Calculated properties

compound & space group & method & result & observed \\
\hline
Mg₃TaSe₄ & Cmmm & r²SCAN & ΔH_f -0.9 eV per atom & - \\
KZrF₅ & P-1 & r²SCAN & cell volume per atom 14 Å³ per atom & volume = 13.64 Å³/atom (293 K, diffraction) \\